{"compound": "americium", "space_group": "#194", "method": "r²SCAN", "mean atomic volume [Å3/atom]": 33.8, "experiment": "volume = 29.40 Å³/atom (diffraction)"}
{"compound": "GaW₂", "space_group": "#63", "method": "r²SCAN", "mean atomic volume [Å3/atom]": 16.5}
{"compound": "BiBa₆Se₂I₃", "space_group": "#12", "method": "r2SCAN+rVV10", "mean atomic volume [Å3/atom]": 40.8}
{"compound": "2H-tungsten(IV) telluride", "space_group": "#194", "system": "+1.6% (0001) biaxial strain", "method": "r2SCAN+rVV10", "mean atomic volume [Å3/atom]": 26.3}
{"compound": "Ba₅P₄", "space_group": "#64", "system": "+1.5% (001) biaxial strain", "method": "CHGNet 0.3.0+D3(BJ) (machine-learned potential)", "mean atomic volume [Å3/atom]": 32.2, "experiment": "unstrained Ba5P4 (Pnma): volume = 32.10 Å³/atom (diffraction)"}
{"compound": "AuSrBaSb", "space_group": "#129", "method": "r2SCANh", "mean atomic volume [Å3/atom]": 32.9}
{"compound": "Y₈Ge₃CTe₄", "space_group": "#166", "method": "r2SCAN+rVV10", "mean atomic volume [Å3/atom]": 26.1}
{"compound": "GaAu₂RuSc₄", "space_group": "#166", "method": "HSE", "mean atomic volume [Å3/atom]": 18.5}
{"compound": "CdTl₂GeO₄", "space_group": "#31", "method": "r2SCAN+rVV10", "mean atomic volume [Å3/atom]": 18.2}
{"compound": "SnGe₂C", "space_group": "#160", "system": "+1% (0001) biaxial strain", "method": "GGA-PBEsol", "mean atomic volume [Å3/atom]": 19.6}
{"compound": "Ba2SrCaSe3S", "space_group": "C2/m", "system": "C2/m order with 50% unlike pairs", "method": "HSE", "mean atomic volume [Å3/atom]": 31.6}
{"compound": "Tl2MgTe2", "space_group": "R-3m", "method": "rev-vdW-DF2", "mean atomic volume [Å3/atom]": 32.3}
{"compound": "cubic cadmium monosulfide", "space_group": "#216", "method": "SCAN+rVV10", "mean atomic volume [Å3/atom]": 25.0, "experiment": "volume = 24.81 Å³/atom (diffraction)"}
{"compound": "Al₈BiAg₁₅B₈Se₃₂", "space_group": "#81", "method": "r2SCANh", "mean atomic volume [Å3/atom]": 22.0}
{"compound": "TiGa₂O₅", "space_group": "#4", "method": "r²SCAN", "mean atomic volume [Å3/atom]": 11.1}
{"compound": "zincblende gallium(III) antimonide", "system": "-1.5% (110) biaxial strain", "method": "HSE", "mean atomic volume [Å3/atom]": 28.3}
{"compound": "TaNb₃As₂Bi₂", "space_group": "#8", "method": "r²SCAN", "mean atomic volume [Å3/atom]": 20.2}
{"compound": "AgCuBa₄Si₆", "space_group": "#42", "method": "r²SCAN", "mean atomic volume [Å3/atom]": 26.0}
{"compound": "YB2C2", "space_group": "I4/mcm", "method": "PET-OMAD-S (machine-learned potential)", "mean atomic volume [Å3/atom]": 10.0}
{"compound": "Pd2O3", "space_group": "Cmmm", "method": "r²SCAN", "mean atomic volume [Å3/atom]": 11.4}
{"compound": "MoMn2Al", "space_group": "Fm-3m", "system": "-1.5% biaxial strain in the (001) plane", "method": "GGA-PBEsol", "mean atomic volume [Å3/atom]": 12.2}
{"compound": "rhombohedral moly disulfide", "method": "vdW-DF-cx", "mean atomic volume [Å3/atom]": 17.6, "experiment": "volume = 17.68 Å³/atom (diffraction)"}
{"compound": "MgZr2N3", "space_group": "I4/mmm", "method": "r²SCAN", "mean atomic volume [Å3/atom]": 11.6}
{"compound": "Pu₂La₂O₇", "space_group": "#227", "method": "r²SCAN", "mean atomic volume [Å3/atom]": 15.7}
{"compound": "Ti2SbN", "space_group": "P63/mmc", "method": "r²SCAN", "mean atomic volume [Å3/atom]": 14.5}
{"compound": "Al₂Ba₃GeSi", "space_group": "#15", "method": "GGA-PBEsol", "mean atomic volume [Å3/atom]": 30.7}
{"compound": "PdTe₅", "space_group": "#12", "system": "+1% (001) biaxial strain", "method": "r²SCAN", "mean atomic volume [Å3/atom]": 30.2}
{"compound": "SnGa₂Te", "space_group": "#122", "system": "-1.5% [100] uniaxial strain", "method": "GGA-PBEsol", "mean atomic volume [Å3/atom]": 29.4}
{"compound": "UK₂Br₄Cl₂", "space_group": "#12", "method": "r2SCAN+U", "mean atomic volume [Å3/atom]": 35.0}
{"compound": "Sn₂Hf₆As", "space_group": "#189", "method": "HISS+SOC", "mean atomic volume [Å3/atom]": 20.8}
{"compound": "Ti₉Al₂Ni₄O₂₅", "space_group": "#11", "method": "r2SCAN+U", "mean atomic volume [Å3/atom]": 11.1}
{"compound": "Li₂CsI₃", "space_group": "#115", "method": "r2SCAN+SOC", "mean atomic volume [Å3/atom]": 38.2}